Crystal & Symmetry & Theory & Result & experiment \\
\hline
MgAg$_{2}$SiS$_{4}$ & I-42m & PET-OMAD-S (machine-learned potential) & lowest zone-centre optic mode frequency (negative when imaginary) 53.62 cm⁻¹; average linear thermal expansion coefficient at 300 K 8.463 ppm/°C; macroscopic Grüneisen parameter at 300 K 0.944; isobaric heat capacity C$_{p}$ at T = 300 K 177.84 J/(mol K); S(298.15 K) 256.64 J/(mol K) & - \\
SrAl$_{2}$C$_{2}$ & P-3m1 & r²SCAN & lowest zone-centre optic mode frequency (negative when imaginary) 145.0 cm⁻¹; average linear thermal expansion coefficient at 300 K 7.450 ppm/°C; linear thermal expansion coefficient perpendicular to the c axis at 300 K 5.954 ppm/°C; linear thermal expansivity along c at 300 K 10.44 ppm/°C; macroscopic Grüneisen parameter at 300 K 1.253; isobaric heat capacity C$_{p}$ at T = 300 K 93.65 J/(mol K) & - \\
SiSe2 & I-42d & GGA-PBEsol & lowest zone-centre optic mode frequency (negative when imaginary) 64.79 cm⁻¹; average linear thermal expansion coefficient at 300 K 11.03 ppm/°C; macroscopic Grüneisen parameter at 300 K 0.495; isobaric heat capacity C$_{p}$ at T = 300 K 67.02 J/(mol K); S(298.15 K) 99.75 J/(mol K) & SiSe2 (phase not stated): standard entropy 94.2 J/(mol K) (298 K) \\
TiRuIrGa & F-43m & r²SCAN & lowest zone-centre optic mode frequency (negative when imaginary) 196.1 cm⁻¹; average linear thermal expansion coefficient at 300 K 6.926 ppm/°C; macroscopic Grüneisen parameter at 300 K 1.896; isobaric heat capacity C$_{p}$ at T = 300 K 93.28 J/(mol K); S(298.15 K) 114.92 J/(mol K) & - \\
chalcopyrite BeGeAs$_{2}$ & - & GGA-PBEsol & lowest zone-centre optic mode frequency (negative when imaginary) 95.19 cm⁻¹; average linear thermal expansion coefficient at 300 K 5.490 ppm/°C; macroscopic Grüneisen parameter at 300 K 0.691; isobaric heat capacity C$_{p}$ at T = 300 K 85.44 J/(mol K); S(298.15 K) 106.56 J/(mol K) & - \\
Pd$_{3}$In & Pm-3m & r²SCAN & lowest zone-centre optic mode frequency (negative when imaginary) 120.0 cm⁻¹; average linear thermal expansion coefficient at 300 K 13.34 ppm/°C; macroscopic Grüneisen parameter at 300 K 2.543; isobaric heat capacity C$_{p}$ at T = 300 K 101.36 J/(mol K); S(298.15 K) 157.68 J/(mol K) & - \\
HgPbSn$_{2}$Te$_{4}$ & P2/m & GGA-PBEsol & lowest zone-centre optic mode frequency (negative when imaginary) 23.41 cm⁻¹; average linear thermal expansion coefficient at 300 K 21.46 ppm/°C; macroscopic Grüneisen parameter at 300 K 2.249; isobaric heat capacity C$_{p}$ at T = 300 K 207.84 J/(mol K); S(298.15 K) 430.72 J/(mol K) & - \\
L12 titanium trialuminide (TiAl3) & - & GGA-PBEsol & lowest zone-centre optic mode frequency (negative when imaginary) 262.6 cm⁻¹; average linear thermal expansion coefficient at 300 K 11.63 ppm/°C; macroscopic Grüneisen parameter at 300 K 1.622; isobaric heat capacity C$_{p}$ at T = 300 K 90.92 J/(mol K); S(298.15 K) 91.52 J/(mol K) & TiAl3 (I4/mmm): linear thermal expansion coefficient 14 10⁻⁶/K; TiAl3 (I4/mmm): heat capacity 90.48 J/(mol K) (powder, 298.15 K, adiabatic calorimetry), standard entropy 94.56 J/(mol K) (298 K) \\
Cu2InAlSe4 & I-4 & PET-OMAD-S (machine-learned potential) & lowest zone-centre optic mode frequency (negative when imaginary) 54.33 cm⁻¹; average linear thermal expansion coefficient at 300 K 6.690 ppm/°C; macroscopic Grüneisen parameter at 300 K 0.754; isobaric heat capacity C$_{p}$ at T = 300 K 188.72 J/(mol K); S(298.15 K) 296.80 J/(mol K) & - \\
chalcopyrite MgSnAs$_{2}$ & I-42d & PET-OMAD-S (machine-learned potential) & lowest zone-centre optic mode frequency (negative when imaginary) 56.45 cm⁻¹; average linear thermal expansion coefficient at 300 K 3.155 ppm/°C; macroscopic Grüneisen parameter at 300 K 0.329; isobaric heat capacity C$_{p}$ at T = 300 K 93.52 J/(mol K); S(298.15 K) 143.64 J/(mol K) & - \\
scheelite-type scandium vanadate (ScVO4) & I4$_{1}$/a & r²SCAN & lowest zone-centre optic mode frequency (negative when imaginary) 180.0 cm⁻¹; average linear thermal expansion coefficient at 300 K 6.653 ppm/°C; macroscopic Grüneisen parameter at 300 K 1.191; isobaric heat capacity C$_{p}$ at T = 300 K 109.50 J/(mol K); S(298.15 K) 99.12 J/(mol K) & ScVO4 (zircon, I41/amd): linear thermal expansion coefficient 4.05 10⁻⁶/K (along a, 293 to 1473 K, high-temperature XRD) \\
SrMg$_{2}$N$_{2}$ & P-3m1 & GGA-PBEsol & lowest zone-centre optic mode frequency (negative when imaginary) 136.5 cm⁻¹; average linear thermal expansion coefficient at 300 K 11.47 ppm/°C; linear thermal expansion coefficient perpendicular to the c axis at 300 K 9.550 ppm/°C; linear thermal expansivity along c at 300 K 15.30 ppm/°C; macroscopic Grüneisen parameter at 300 K 1.456; isobaric heat capacity C$_{p}$ at T = 300 K 103.00 J/(mol K) & - \\